First-principles data

chalcopyrite GaCuTe₂ / MS0 / enthalpy of formation: -0.28 eV atom⁻¹; vs experimental value: formation enthalpy -0.4358 eV/atom
BiAu₅Mg (#123) / DFT-r2SCAN / enthalpy of formation: -0.18 eV atom⁻¹
Au₃Sr (#62) / DFT-r2SCAN / enthalpy of formation: -0.61 eV atom⁻¹
InPtF₆ (#12) / r2SCAN+rVV10 / enthalpy of formation: -1.99 eV atom⁻¹
PbPd₂Ca₂ (#43), no spin / DFT-r2SCAN / enthalpy of formation: -0.70 eV atom⁻¹
ZrSiSe4 (C2/m) / r2SCAN+rVV10 / enthalpy of formation: -0.98 eV atom⁻¹
tetragonal BiOCl / DFT-r2SCAN / enthalpy of formation: -1.41 eV atom⁻¹; vs experimental value: formation enthalpy -87.7 kcal/mol (298 K)
cubic CuZrF6 (Fm-3m) / rev-vdW-DF2 / enthalpy of formation: -2.95 eV atom⁻¹
ordered Mg₀.₅Cd₀.₅Te (#38) / r2SCAN+rVV10 / enthalpy of formation: -0.70 eV atom⁻¹
C₂₈H₁₂F₄I₂N₂ (#2) / r2SCAN+rVV10 / enthalpy of formation: -0.01 eV atom⁻¹
LaZnGa3 (I-4m2) / DFT-r2SCAN / enthalpy of formation: -0.59 eV atom⁻¹
AgRu₂Ta (#119) / DFT (LDA) / enthalpy of formation: 0.16 eV atom⁻¹
ZnBaSi (#187) / DFT-PBEsol / enthalpy of formation: -0.40 eV atom⁻¹
SnTa₂Te₄ (#44) / DFT-PBEsol / enthalpy of formation: -0.26 eV atom⁻¹
TaPtCu4 (F-43m) / r2SCAN+SOC (remark: doubtful: it includes the strain energy of another functional's geometry) / enthalpy of formation: -0.19 eV atom⁻¹
Ga₂Y (#191) / PET-MAD (a learned potential that was trained on r2SCAN), at its own relaxed structure and not DFT's / enthalpy of formation: -0.78 eV atom⁻¹; vs experimental value: formation enthalpy -204.3 kJ/mol (powder, high-temperature direct synthesis calorimetry)
Sn₃Nb₂S₆Se₄ (#8) / rev-vdW-DF2 (remark: doubtful: it includes the strain energy of another functional's geometry) / enthalpy of formation: -0.63 eV atom⁻¹
NiCoZrMg (#216) / DFT-r2SCAN / enthalpy of formation: -0.23 eV atom⁻¹
V₂Mn₂O₇ (#43) / r2SCAN+U / enthalpy of formation: -2.31 eV atom⁻¹
NaIF₆ (#148) / PET-MAD-S 1.6+D3(BJ) (machine-learned potential) / enthalpy of formation: -2.03 eV atom⁻¹
PbMoTaHf (#12) / DFT-PBEsol / enthalpy of formation: -0.07 eV atom⁻¹
Fe₂TlNaS₄ (#8) / DFT-r2SCAN (remark: not the ground state; doubtful) / enthalpy of formation: -0.47 eV atom⁻¹
Cu₃Ru₂Y (#191) / DFT-r2SCAN / enthalpy of formation: 0.00 eV atom⁻¹
Nb₃KO₈ (#63) / r2SCANh / enthalpy of formation: -2.86 eV atom⁻¹